Formula, Space group, Case, expt., Functional, Remark, Result
Y2Pt4Al5, #69, -, -, r2SCAN, -, calculated E_g (with SOC) 0.00 eV
AgSb2S4, #15, -, -, r2SCAN, -, calculated E_g (with SOC) 0.00 eV
BaPdSn, #14, -, -, r2SCAN, -, calculated E_g (with SOC) 0.00 eV
Pd15InSn4, P4/mmm, -, -, r2SCAN, -, calculated E_g (with SOC) 0.00 eV
BaSr3Ti4O12, #123, -, "Ba0.25Sr0.75TiO3 (alloy, Pm-3m): band gap = 3.4 eV (film, UV-vis spectrophotometry)", HSE06, -, calculated E_g (with SOC) 3.28 eV
NiPtTe2, #160, -, -, r²SCAN+rVV10, -, calculated E_g (with SOC) 0.00 eV
Ba2Rh4Sn3Bi, #115, -, -, r2SCAN, -, calculated E_g (with SOC) 0.00 eV
Ta6MnSn2, #189, -, -, r2SCAN, -, calculated E_g (with SOC) 0.00 eV
Sr2PtSn2, #12, -, -, r2SCAN, -, calculated E_g (with SOC) 0.00 eV
CaPd2Pt3, #191, -, -, r2SCAN, -, calculated E_g (with SOC) 0.00 eV
NdPtSi, I41md, -, -, r2SCAN, 4f levels left out, calculated E_g (with SOC) 0.00 eV
La2Pd3AlSn4, #115, -, -, r2SCAN, -, calculated E_g (with SOC) 0.00 eV
BaCaPt2As2, #164, -, -, r2SCAN, -, calculated E_g (with SOC) 0.00 eV
CdZnSe (Cd content 88.6%), #216, random-alloy phase, -, HSE06, -, calculated E_g (with SOC) 1.47 eV; calculated E_g bowing factor 0.38 eV
Na2Pd2USe4, #12, -, -, r2SCAN, -, calculated E_g (with SOC) 0.00 eV
La2Te, Cmcm, -, -, r²SCAN+rVV10, -, calculated E_g (with SOC) 0.00 eV
BaIr2GaSn, P4/nmm, -, -, r2SCAN, -, calculated E_g (with SOC) 0.00 eV
CsCl-type OsSi, -, -, OsSi (P213): band gap = 0.34 eV (direct), HSE06, -, calculated E_g (with SOC) 0.00 eV
CuAl0.25B0.75Se2, #122, random-alloy phase, -, HSE06, -, calculated E_g (with SOC) 2.50 eV
Cu0.375Ag0.625AlS2, #122, random-alloy phase, -, HSE06, -, calculated E_g (with SOC) 2.97 eV; calculated E_g bowing factor 0.79 eV
TaIrTe4, #31, -, -, r²SCAN+rVV10, -, calculated E_g (with SOC) 0.00 eV
Cu3Be3AlSiTe8, #81, -, -, HSE06, -, calculated E_g (with SOC) 1.02 eV
La2Au4ZnSi3, #115, -, -, r2SCAN, -, calculated E_g (with SOC) 0.00 eV
Sn4SbAsTe2, P2/m, -, -, r²SCAN+rVV10, -, calculated E_g (with SOC) 0.00 eV